Computed values

tetragonal TiMnPt2 in I4/mmm, #139
functional: PBEsol+DMFT
largest lasting moment of a d shell in the paramagnet: 3.585 μB
largest instantaneous moment of a d shell: 3.734 μB

NaCl-type BaO, (001) biaxial strain, ε = -1%
functional: r²SCAN
lowest optical phonon at the zone centre (negative if imaginary): 72.33 cm⁻¹
mean lattice thermal conductivity at 300 K: 3.918 W/(m K)
lattice thermal conductivity across the c axis at 300 K: 3.995 W/(m K)
lattice thermal conductivity along the c axis at 300 K: 3.763 W/(m K)
mean lattice thermal conductivity at 300 K with a single isotope of each element: 3.925 W/(m K)
experiment: unstrained BaO (Fm-3m): thermal conductivity 3 W/(m K) (ceramic, 298 K), thermal conductivity 3 W/(m K) (300 K, experimental value quoted from Landolt-Börnstein), thermal conductivity 2.3 W/(m K) (300 K)

hexagonal Y2Ru12Si7 in P-6, #174
functional: r²SCAN
colour CIELAB (L*): 80
colour CIELAB (a*): -1
colour CIELAB (b*): 2
colour CIELAB (C*): 3

orthorhombic Fe2ZrGa in Pmma, #51
functional: r²SCAN
quadrupole coupling size (Ga): 26.9 MHz
highest NQR line (Ga): 14.1 MHz